ordered GeTe0.75Se0.25 (R3m, no. 160) by PBEsol → Voigt–Reuss–Hill shear modulus 31.56 GPa, polycrystalline Young's modulus (Hill) 76.36 GPa, elastic stiffness constant C11 101.2 GPa, elastic stiffness constant C12 21.04 GPa, elastic stiffness constant C13 28.05 GPa, elastic stiffness constant C33 52.79 GPa
RbPdF3 (R-3m, no. 166) by HSE06 → density 4.69 g cm⁻³; vs experiment: RbPdF3 (cubic perovskite, Pm-3m): density 5.2 g/cm³ (single crystal, X-ray)
rock-salt MgSe (Fm-3m), at 3 GPa by PBEsol → calculated energy band gap 1.8 eV; vs experiment: MgSe (zincblende, F-43m) at ambient pressure: band gap 4.0 eV
MgHgAl4O8 (F-43m) by PBEsol → Voigt–Reuss–Hill shear modulus 72.56 GPa, polycrystalline Young's modulus (Hill) 192.7 GPa, elastic stiffness constant C11 248.2 GPa, elastic stiffness constant C12 155.4 GPa, elastic stiffness constant C44 97.96 GPa
Er2OS2 (P2_1/c, no. 14) by Boltzmann equation in r2SCAN → relative coherence contribution to the lattice thermal conductivity at 300 K (r2SCAN) 6 %, average lattice thermal conductivity at 300 K from the Boltzmann transport equation with r2SCAN 3.78 W m-1 K-1, max/min LTC anisotropy at 300 K (DFT-r2SCAN + BTE) 1.33, worst-direction phonon thermal conductivity kph at 300 K (Boltzmann transport, r2SCAN) 3.23 W m-1 K-1, mode-averaged phonon linewidth normalized by frequency at 300 K with the r2SCAN meta-GGA 1.6 %
Ni6GeTe2 (I4mm, no. 107) by r²SCAN → average volume per atom 14 Å³/atom
PtCuSi (Pnma) by isotropic Eliashberg theory in r2SCAN → Tc (isotropic Migdal–Eliashberg) 0.5 K
Rb3NbTe4 (P-42_1c, no. 114) by r2SCAN, of the electrons alone, at long wavelengths → birefringence 0.008, n 2.204
ZrSiC2 (P3m1) by PBEsol (remark: doubtful) → mean clamped-ion dielectric constant 14.92, directionally averaged long-wavelength refractive index 3.863
TiNb2C3 (P-3m1) by r²SCAN → product of resistivity and electron mean free path in the ab plane 9.450 10⁻¹⁶ Ω m², ρλ along the c-axis 9.118 10⁻¹⁶ Ω m², Poisson's ratio νH in the Hill approximation 0.212, polycrystalline longitudinal sound velocity 9.148 km/s, isotropic aggregate VS 5.529 km/s, Debye temperature from elastic constants 820.8 K
MgGeAs2 (I-42d) by PET-OMAD-S (machine-learned potential) → elastic stiffness constant C44 32.48 GPa, Poisson's ratio νH in the Hill approximation 0.305, polycrystalline longitudinal sound velocity 4.593 km/s, isotropic aggregate VS 2.431 km/s, Debye temperature from elastic constants 278.0 K
SrCoAsF (P4/nmm, no. 129) by r²SCAN → average volume per atom 17 Å³/atom
LiYSi (P-62m, no. 189) by r2SCAN+rVV10 → average volume per atom 20 Å³/atom
CaCoNi2B2 (P6/mmm, no. 191) by r²SCAN → density 6.09 g cm⁻³, energy of cohesion 5.07 eV atom⁻¹, density of states at the Fermi level 0.25 per eV per atom
rock-salt NbC, (001)-plane biaxial strain: +0.8% by PET-OMat-S (machine-learned potential) → E_strained − E_unstrained 2.862 meV per atom, mean in-plane normal stress in the tension-positive convention 4.888 GPa
V2O5 (P4, no. 75), non-spin-polarized by r²SCAN → density 3.37 g cm⁻³, energy of cohesion 5.82 eV atom⁻¹; vs experiment: V2O5 (Pmmn): cohesive energy 5.56 eV per atom; V2O5 (rhombic, Pmmn): density 3.357 g/cm³ (291 K)
EuFe2As2 (I4/mmm, no. 139) by r²SCAN → net magnetization 0.0 μB per atom; vs experiment: EuFe2As2 (Fmmm): saturation moment per atom 1.4 μB (in a saturating field, along c, 2 K, SQUID magnetometry)
GaP–GaAs alloy (30% GaAs) doped with Zn to 10^18.7 cm⁻³, grown at 1000 °C, anion share 0.8 and a hydrogen partial pressure of 10^−1 bar, with a post-growth anneal at 550 °C by r2SCAN (remark: in holes, at the solubility limit) → log10 of the maximum achievable doping in cm⁻³ 20.26
AgCuGa2Se4 (I-4) by HSE06 → calculated Eg^dir 1.31 eV
La3CuCl3 (Pm-3m, no. 221) by r2SCAN+rVV10 → decomposition energy ΔEd (compound minus competing phases) 37 meV per atom, density of states at the Fermi level 0.90 per eV per atom
InBi3 (Im-3m, no. 229) by r²SCAN → ΔHf 0.1 eV atom⁻¹
beta-SrBr2 (Fm-3m) by PBEsol → lowest q = 0 optical phonon frequency ν_opt (minus sign if imaginary) 107.3 cm-1, mean clamped-ion dielectric constant 3.430, directionally averaged long-wavelength refractive index 1.852, optical birefringence (extraordinary minus ordinary) 0.000
In2S3 (Cc), Mg substituting for In (4-fold site), 25% Mg by PBE → calculated largest gap near EF 0.915 eV, calculated HOMO-LUMO gap 0.365 eV; vs experiment: undoped In2S3 (β, I41/amd): band gap 2.1 eV (indirect)
Ba2CoNbO6 (Fm-3m, no. 225), non-spin-polarized by r2SCAN+U → rigidity modulus 113 GPa, E 278 GPa
Sr2ZnMoN4 (P2_1/m, no. 11) by BEEF-vdW → net magnetization 0.0 μB per atom
GaS, sheet by HSE06@PBE → calculated minimum vertical band gap 3.400 eV
LiB (P6_3/mmc, no. 194) by PBEsol → phonon contribution to the resistivity at T = 300 K along the best-conducting axis 5.23 μΩ·cm, ρ_max/ρ_min over crystal directions 8.67, electron-phonon resistivity at 77 K in the Ziman approximation 1.28 μΩ·cm, phonon-limited (1/ρ)(dρ/dT) at T = 300 K 0.418 % per K, electron momentum relaxation time at 300 K (Drude model) 16.7 fs, plasma frequency (PBEsol) 4.79 eV
pyrite CoS2 by PBEsol+DMFT at 600 K with a fixed double counting → magnetic-ion contribution to the states at the poorer edge of the DMFT gap (0 if there is no gap or a wide band sets it) 0.0 %, mean long-time local moment on cobalt in dynamical mean-field theory 0.8 Bohr magnetons
cubic perovskite KMgF3, under 6 GPa pressure by r²SCAN (remark: doubtful) → harmonic mean of the directional hole effective masses 2.387 m_0
BaTiO3 (Pm, no. 6), substitutional strontium impurity at the barium site, substitution level 1/6 by PBEsol → substitutional energy -0.2 eV
ReGa4 (Im-3m) by isotropic Eliashberg theory in PBEsol → Tc (isotropic Migdal–Eliashberg) 3.4 K
Mg3BiN (Pm-3m) by r²SCAN → density 5.79 g cm⁻³, energy of cohesion 3.08 eV atom⁻¹